DFT results

Experimentally, LiZnAs (F-43m) has a band gap of 1.51 eV (300 K, optical absorption edge) and a density of 4.58 g/cm³ (zincblende). Within hybrid DFT (HSE06), half-Heusler LiZnAs is found to have a calculated smallest direct gap of 1.51 eV, a volumetric mass density of 4.68 g/cm^3 and an energy above the convex hull of competing phases of -118 meV atom⁻¹.
Within r2SCAN shifted to the HSE06 gap, Gd3 La1 O16 V4 (C222, No. 21) is found to have a direct absorption onset at α = 1 μm⁻¹ of 4.79 eV, a calculated excess of the optical onset over the energy gap of 0.27 eV, a direct absorption onset at α = 10 μm⁻¹ of 5.19 eV, a direct absorption coefficient at 589 nm of 0.00 per μm and a photovoltaic efficiency limit of a 0.5 μm film from direct optical transitions of 0.0 %.
Within DFT (r2SCAN), As4 Ca3 Pd4 (Immm, No. 71) is found to have a V/N of 20 A^3/atom.
Within DFT (r2SCAN), CsLi(NH2)2 (P6222) is found to have an electron polaron coupling constant α of 3.81, an E_b (electron polaron) of 137 meV, a polaronic electron mass of 1.1 mₑ and an average LO phonon energy of 34 meV.
Experiment gives Se1 Zn1 (F-43m) a refractive index of 2.4 (infrared). Se1 Zn1 (P42/mnm, No. 136) was studied in AM05 (remark: doubtful: the k-mesh, or the interpolation on it, may be too coarse), where its R(589 nm) equals 23.03 %, its 589 nm refractive index equals 2.827 and its optical constant k at λ = 589 nm equals 0.214.
Within DFT (r2SCAN), Fe9 Mg2 Y1 (R-3m, No. 166) is found to have a bulk modulus K of 104 GPa.
Cd3 Hg1 Te6 Zn2 (Cm, No. 8) (+3% biaxial strain in the (100) plane, other dimensions held) was studied in DFT-PBEsol (remark: without LO-TO splitting), where its highest phonon wavenumber at q = 0 (without LO–TO splitting) equals 161 cm⁻¹.
Ni2 Sb3 (R-3c, No. 167) was studied in DFT (r2SCAN), where its ε′(633 nm) equals -5.2 and its optical dielectric constant (imaginary part, 633 nm) equals 26.
Hf1 Sb2 Sr1 (R-3m, No. 166) was studied in r2SCAN+rVV10, where its bulk modulus K equals 59 GPa.
Within PET-MAD-S 1.6 (machine-learned potential), C6 Nb1 Ti5 (P-3m1, No. 164) (+3% uniaxial strain along [0001]) is found to have a lowest optical-branch frequency at the BZ center (negative for an imaginary mode) of 102.0 cm⁻¹.
Fe1 La2 Pt3 Si4 (P-4m2, No. 115) was studied in DFT (r2SCAN), where its magnetic moment equals 0.0 μB per atom.
Within DFT (r2SCAN), Bi5 Te1 Y6 (C2/m, No. 12) is found to have a calculated VBM–CBM gap of 0.0 eV.